Crystal & Symmetry & System & Functional & Atomic volume [A^3/atom] & lab value \\
\hline
TiN & P-6m2 & - & DFT-HSE06 & 9.7 & TiN (Fm-3m): volume 9.51 Å³/atom (diffraction) \\
Sr2CoGe2 & C2/m & - & DFT-r2SCAN & 24.5 & - \\
SrRu2As2 & I4/mmm & - & rev-vdW-DF2 & 19.6 & - \\
TaCrC & P4/mmm & - & DFT-r2SCAN & 11.8 & - \\
Hf4AlC2 & Cmcm & - & DFT-r2SCAN & 15.9 & - \\
AcO(OH) & P21 & - & DFT-r2SCAN & 14.7 & - \\
Sr4PbSe5 & I4/mmm & - & DFT-PBEsol & 29.6 & - \\
C5H7Br2N5 & Pnma & - & r2SCAN+D3(BJ) & 11.6 & - \\
Cs2TcCl5F & I4mm & - & r2SCAN+rVV10 & 28.3 & - \\
Li2Pb3PaS6 & C2/m & - & DFT-r2SCAN & 24.0 & - \\
C15H5NO9Ru3S & P-1 & - & r2SCAN+rVV10 & 14.2 & - \\
Ca8MgN4 & I4/m & - & DFT-r2SCAN & 22.2 & - \\
ordered Cs1.5Rb0.5MoO4 & P-3m1 & - & DFT-r2SCAN & 22.6 & - \\
YFe4Al8 & I4/mmm & - & DFT-r2SCAN & 14.6 & - \\
LaPd4ZnAl2 & R-3m & - & DFT-r2SCAN & 17.6 & - \\
SnMoS3Te & P3m1 & P = 4 GPa & DFT (LDA) & 19.3 & - \\
NaAlSiSe4 & I-4 & - & DFT-PBEsol & 26.8 & - \\
α-Li3Sb & - & - & PBEsol+D3 & 18.7 & volume 19.88 Å³/atom (diffraction) \\
In2GaNSb2 & P3m1 & - & DFT (LDA) & 25.0 & - \\
Ga2AlP2As & Imm2 & +2% biaxial strain in the (010) plane & DFT-r2SCAN & 21.7 & - \\
Sb4AlNAs4 & I-4 & - & DFT-PBEsol & 23.6 & - \\
V3MoO6 & R3 & - & r2SCAN+U & 10.6 & - \\
Ca2Au3Ga5 & Cmc2_1 & - & DFT-r2SCAN & 19.3 & - \\
Sr2CuZrS5 & Cmc2_1 & - & DFT-r2SCAN & 22.4 & - \\